First-principles data

GeSi3 [R-3m]
functional: r2SCAN meta-GGA
theoretical least direct gap: 1.48 eV

SeS2 [P1, #1]
functional: GW (G0W0@r2SCAN)
theoretical least direct gap: 3.46 eV
quasiparticle weight at valence top: 0.75
quasiparticle weight at conduction bottom: 0.78
theoretical band gap with spin-orbit coupling: 2.89 eV
theoretical least direct gap with spin-orbit coupling: 3.46 eV

K6Na15Tl18H [Pm-3, #200]
functional: r2SCAN meta-GGA
theoretical least direct gap: 0.30 eV
theoretical band gap with spin-orbit coupling: 0.00 eV

LuInO3 [P63cm, #185]
functional: HSE06 hybrid DFT
theoretical least direct gap: 3.54 eV
theoretical band gap with spin-orbit coupling: 3.26 eV

NaLiZnS2 [P3m1, #156]
functional: r2SCAN+rVV10
theoretical least direct gap: 2.48 eV
experiment: NaLiZnS2 (alloy, P-3m1): band gap = 3.41 eV (UV-Vis transmission)

PbCu2SiS4 [P3221]
functional: HSE06 hybrid DFT
theoretical least direct gap: 2.55 eV
theoretical band gap with spin-orbit coupling: 1.44 eV
theoretical least direct gap with spin-orbit coupling: 1.65 eV
experiment: PbCu2SiS4 (α, trigonal): band gap = 1.69 eV

HoP3O9 [Cc, #9]
functional: r2SCAN meta-GGA
remark: 4f levels left out
theoretical least direct gap: 6.51 eV

ferroelastic K1.5Na0.5SeO4
functional: HSE06 hybrid DFT
theoretical least direct gap: 5.96 eV
theoretical band gap with spin-orbit coupling: 5.96 eV

ordered Hg0.5Cd0.25Zn0.25S [I-42m, #121]
functional: HSE06 hybrid DFT
theoretical least direct gap: 1.40 eV

Cs4CoO4 [I-42m, #121]
functional: HSE06 hybrid DFT
theoretical least direct gap: 3.31 eV

Ag2WTe4O12 [C2/c, #15]
functional: HSE06 hybrid DFT
theoretical least direct gap: 3.90 eV
theoretical band gap with spin-orbit coupling: 3.79 eV
theoretical least direct gap with spin-orbit coupling: 3.81 eV

BaMoO3 [Cm]
functional: HSE06 hybrid DFT
theoretical least direct gap: 1.16 eV

C14H20N6O8S2Zn [P-1, #2]
functional: r2SCAN+rVV10
theoretical least direct gap: 2.18 eV

rock salt CaO
functional: vdW-DF-cx
theoretical least direct gap: 4.01 eV
experiment: smallest direct gap = 6.88 eV (NaCl type, single crystal, 2 K, direct gap at X point)

Na3TlO2 [Pnma, #62]
functional: HSE06 hybrid DFT
theoretical least direct gap: 3.08 eV
theoretical band gap with spin-orbit coupling: 2.68 eV
theoretical least direct gap with spin-orbit coupling: 3.02 eV

HfZr2Se6 [P-3m1]
functional: HSE06 hybrid DFT
theoretical least direct gap: 1.84 eV
theoretical band gap with spin-orbit coupling: 0.87 eV